## B20 MnGe, uniaxially strained by -1.5% along [001]
PBEsol+DMFT results
electronic specific-heat coefficient γ: 19.166 mJ/(mol K²)
measured: unstrained MnGe (P213): Sommerfeld coefficient 16 mJ/(mol K²)

## Ti2TaNi (P4/mmm)
PBEsol+DMFT results
electronic specific-heat coefficient γ: 8.020 mJ/(mol K²)

## HfVSn (I4/mmm)
PBEsol+DMFT results
electronic specific-heat coefficient γ: 5.868 mJ/(mol K²)

## ordered Zr0.5Ti0.5Co (Fm-3m), (111) biaxial strain, ε = -2.4%
PBEsol+DMFT results
electronic specific-heat coefficient γ: 9.624 mJ/(mol K²)